DFT results

Formula & Symmetry & System & expt. & Theory & Volume per atom [Å3/atom] \\
\hline
NiTaB & No. 63 & - & - & r2SCAN+rVV10 & 10.9 \\
AgBa$_{2}$TeO$_{6}$ & No. 225 & - & - & r2SCAN & 14.6 \\
Ta$_{2}$FeMnSr$_{2}$Ba$_{2}$O$_{12}$ & No. 12 & - & - & r2SCAN & 13.4 \\
AlTlHgSeTe$_{3}$ & No. 1 & - & - & mBEEF & 33.7 \\
NaICl$_{2}$ & No. 194 & - & - & r2SCAN+D3(BJ) & 31.0 \\
MoW$_{2}$Ta & No. 71 & - & - & r2SCAN+D3(BJ)-ATM+SOC & 16.2 \\
SnMn$_{2}$ & No. 194 & - & volume 15.48 Å³/atom (diffraction) & r2SCAN & 17.8 \\
Ruddlesden-Popper Mo$_{2}$Sr$_{3}$O$_{7}$ & - & - & - & r2SCAN & 13.6 \\
Mg8Cu5AuGe2 & C2/m & - & - & PBEsol & 16.2 \\
CoGa5 & I4/mcm & - & - & r2SCAN & 15.6 \\
MgZnSiAl2 & I4mm & +1% uniaxial strain along [110] & - & PBEsol & 17.7 \\
TlYTe2 & R-3m & - & - & r2SCAN+rVV10 & 34.1 \\
dipotassium tungstate & No. 12 & - & volume 18.36 Å³/atom (diffraction) & BEEF-vdW & 19.8 \\
SnPt$_{2}$Ba & No. 59 & - & - & r2SCAN & 25.9 \\
BiScSb$_{2}$Se$_{6}$ & No. 8 & - & - & HSE06+D3 & 27.3 \\
Cr2Ir & Fd-3m & +1% biaxial strain in the (001) plane & - & HSE06 & 12.1 \\
Ru$_{2}$HfSi & No. 225 & - & - & PET-OMAD-S (machine-learned potential) & 14.3 \\
HfSe$_{2}$Br$_{2}$ & No. 12 & - & - & rVV10 & 27.6 \\
PbCaK$_{2}$Br$_{6}$ & No. 225 & - & - & r2SCAN & 39.0 \\
AlGa$_{3}$La & No. 107 & - & - & PBEsol & 20.2 \\
Bi$_{2}$Sr$_{3}$O & No. 63 & - & - & r2SCAN & 31.1 \\
Ru2NiPtAl4 & Cmmm & - & - & PBEsol & 13.0 \\
Zn$_{2}$PdZr & No. 44 & - & - & N12 & 16.0 \\
Mn2RuAl2Ga & I4mm & - & - & r2SCAN & 13.6 \\